{"compound": "rhombohedral Mg3 O6 Te1", "space_group": "R-3", "system": "H_i center, in the growth that favours it most", "method": "r²SCAN with HSE06 band edges", "defect formation energy E^f for a mid-gap Fermi level [eV]": 0.69}
{"compound": "tetragonal In1 Mg1 Pt1", "space_group": "I4mm", "method": "r²SCAN+rVV10", "remark": "doubtful: it includes the strain energy of another functional's geometry", "formation energy [eV per atom]": -0.6}
{"compound": "monoclinic Bi4 Rh2 Sr3", "space_group": "C2/m", "method": "r²SCAN+rVV10", "theoretical energy band gap [eV]": 0.0}
{"compound": "orthorhombic Bi1 In1 O3 (010) surface", "space_group": "Pnma", "system": "a half-occupied layer of BiO termination above O, from the bulk band edges", "method": "r2SCAN", "surface ionization potential [eV]": 5.1}
{"compound": "Ir1 O3 Sr2", "system": "film with its surfaces parallel to the (100) planes, about 7 Å thick (on the ordered crystal's own axes)", "method": "PBEsol", "a-axis lattice constant [Å]": 3.804, "b [Å]": 12.84, "avg. NN distance r_NN [Å]": 2.112, "z_max − z_min of the atomic positions [Å]": 5.302}
{"compound": "BaPd2PtGa4", "space_group": "R-3m", "method": "r2SCAN", "hyperbolic window width [eV]": 0.10, "mean imaginary part of the interband dielectric function from 800 to 2500 nm": 31}
{"compound": "monoclinic F8 Np1 Sn2", "space_group": "C2/m", "method": "HSE06", "theoretical smallest direct band-gap energy E_g,dir [eV]": 3.31}
{"compound": "rhombohedral C1 N2 Zn1", "space_group": "R-3m", "method": "HSE06", "high-frequency relative permittivity": 4.24, "real part of the refractive index": 2.06, "birefringence δ": 0.721, "sub-gap reflectivity R": 0.120, "α_el [Å³ per formula unit]": 5.25}
{"compound": "orthorhombic Br5 Th1 Tl1", "space_group": "Immm", "method": "HSE06", "theoretical energy band gap [eV]": 4.0}
{"compound": "LaAuCu4", "space_group": "F-43m", "method": "HSE06", "lowest optical phonon frequency at Γ (imaginary shown as negative) [cm-1]": 75.64}
{"compound": "monoclinic Ag1 Bi2 Cl1 Se3", "space_group": "P2_1/m", "system": "Ag_Bi center, site 2e at 0.19 0.25 0.93", "method": "r²SCAN+rVV10 with HSE06 band edges", "remark": "further charges may be stable", "acceptor ionization energy (0/-) [eV]": 0.00, "E_CBM - E(0/-) [eV]": 1.10, "E(-/2-) - E_VBM [eV]": 0.01, "E_CBM - E(-/2-) [eV]": 1.10}
{"compound": "amorphous Al0.47Hf0.35Si0.18O1.765", "method": "r²SCAN+rVV10", "remark": "a learned potential made the glass", "harmonic heat capacity at 100 K [kJ/(kg K)]": 0.153, "harmonic heat capacity at 150 K [kJ/(kg K)]": 0.243, "harmonic heat capacity at 200 K [kJ/(kg K)]": 0.320, "harmonic heat capacity at 250 K [kJ/(kg K)]": 0.381, "harmonic heat capacity at 300 K [kJ/(kg K)]": 0.429, "harmonic heat capacity at 400 K [kJ/(kg K)]": 0.496}
{"compound": "orthorhombic Al2 O1 Te2", "space_group": "Imm2", "method": "r2SCAN", "mean atomic volume [A^3/atom]": 29}
{"compound": "tetragonal N2 Th1 Y1 (110) surface", "space_group": "P4/mmm", "method": "BEEF-vdW, on RPBE's structures", "O adsorption energy (BEEF-vdW) [eV]": -1.55}
{"compound": "monoclinic B2 Mg1 O5 Sr1", "space_group": "P2_1/c", "system": "Si_B center, site 4e at 0.36 0.63 0.12", "method": "r²SCAN with HSE06 band edges", "no-phonon line energy for hole trapping by the defect in charge state -1 [eV]": 4.18, "lattice reorganization energy λ (h⁺ capture, initial q = -1) [eV]": 1.89, "average phonon energy for hole capture in charge state -1 [meV]": 81, "lower bound on the HR factor for hole capture at charge -1": 23.2, "classical barrier ΔE_b for non-radiative hole capture in the -1 charge state [eV]": 0.69, "emission peak energy for radiative hole capture in charge state -1 [eV]": 2.29}
{"compound": "Ca1 I1 Te1 Tl1", "system": "Br_I center in a sheet, 1 in 9", "method": "r²SCAN+D3(BJ)", "substitutional energy [eV]": -0.6}
{"compound": "YOBr/HfS3 van der Waals heterostructure", "method": "r²SCAN+rVV10 with HSE06 band edges", "conduction band discontinuity ΔE_c (positive if higher in YOBr) [eV]": 2.47}
{"compound": "orthorhombic Au1 Ca4 Zn3", "space_group": "Pmm2", "method": "r2SCAN", "single-crystal elastic constant C11 [GPa]": 46.3, "single-crystal elastic constant C12 [GPa]": 30.9, "single-crystal elastic constant C13 [GPa]": 30.7, "single-crystal elastic constant C22 [GPa]": 67.4, "single-crystal elastic constant C23 [GPa]": 29.6, "single-crystal elastic constant C33 [GPa]": 57.8}
{"compound": "Mn2Si", "space_group": "P63/mmc", "method": "r²SCAN + spin-orbit coupling", "MCA constant [MJ/m³]": 1.51, "E_MAE [meV per magnetic atom]": 0.18, "anisotropy field [T]": 2.0, "magnetic hardness parameter κ": 0.74, "theoretical limit of the magnetic energy product (BH)_max [kJ/m³]": 682, "spin magnetization [T]": 1.85}
{"compound": "triclinic Ir1 Ni7 Zn4", "space_group": "P-1", "method": "r2SCAN", "average Ni Bader charge [e]": -0.07, "average Ir Bader charge [e]": -0.63, "average Zn Bader charge [e]": 0.29}
{"compound": "rhombohedral Al1 Se1 Si1", "space_group": "R-3m", "system": "n-type conduction", "method": "r²SCAN + spin-orbit coupling", "S at carrier concentration 1e+18 cm⁻³ and T = 900 K [μV/K]": -680, "S at carrier concentration 1e+19 cm⁻³ and T = 900 K [μV/K]": -482, "S at carrier concentration 1e+20 cm⁻³ and T = 900 K [μV/K]": -287, "S at carrier concentration 1e+21 cm⁻³ and T = 900 K [μV/K]": -115}
{"compound": "Cs2RbKI4", "space_group": "P2/m", "method": "r²SCAN + spin-orbit coupling", "spin-orbit-induced spin splitting in the valence band [meV]": 0.00, "VB spin-splitting coefficient α [eV Å]": 0.00, "spin splitting of the conduction band [meV]": 0.00, "linear spin-splitting coefficient of the conduction band [eV Å]": 0.00}
{"compound": "Cd2Si2BiP3", "space_group": "C2", "system": "(201) surface", "method": "r²SCAN+rVV10", "E_surf [J m⁻²]": 0.7}
{"compound": "tetragonal Au1 Ge4 Rh3 Y2", "space_group": "P-4m2", "method": "r2SCAN", "B [GPa]": 138}
{"compound": "Sc2RuAg", "space_group": "Fm-3m", "method": "r2SCAN", "reflectance at a wavelength of 450 nm [%]": 46, "reflectance at a wavelength of 550 nm [%]": 46, "reflectance at a wavelength of 633 nm [%]": 51, "reflectance at a wavelength of 650 nm [%]": 52}
{"compound": "tetragonal In3 Sn1", "space_group": "I4/mmm", "method": "HSE06", "remark": "doubtful: it relaxed to a cell whose proportions differ from the given one's by over 8%", "mean atomic volume [A^3/atom]": 27}
{"compound": "MnCo2", "space_group": "Fd-3m", "method": "PBEsol+SOC", "magnetic moment per atom [μB per atom]": 2.3}
{"compound": "β-Cs2SO4", "method": "revTPSS", "a-axis lattice constant [Å]": 8.447, "b [Å]": 6.272, "c [Å]": 11.017, "experimental value": "a = 8.239, b = 6.256, c = 10.937 Å (diffraction, on the paper's own axes)"}
{"compound": "V2Cu3Ga8", "space_group": "I-43d", "method": "r2SCAN", "number of electrons in occupied 4p states per Ga atom": 2.2, "Ga 4p-band center vs. E_F (occupied states) [eV]": -3.66}
{"compound": "magnetoplumbite-type CaAl12O19", "system": "inner-shell 2p electrons of Ca atoms, reference: calcium, in space group 225", "method": "r2SCAN", "binding energy relative to the valence band maximum [eV]": 345.42, "XPS chemical shift [eV]": -0.78, "ΔBE (initial-state contribution) [eV]": -3.42, "final-state screening contribution to the chemical shift [eV]": 2.64}
{"compound": "orthorhombic Al2 S4 Sr1", "space_group": "Fddd", "method": "r2SCAN", "incompressibility [GPa]": 44}
{"compound": "Sr5Rh2Ag", "space_group": "I4/mcm", "method": "r2SCAN", "partial DOS of Sr 4d states at E_F per eV and Sr atom": 0.56, "partial DOS of Rh 4d states at E_F per eV and Rh atom": 0.54, "partial DOS of Ag 4d states at E_F per eV and Ag atom": 0.018}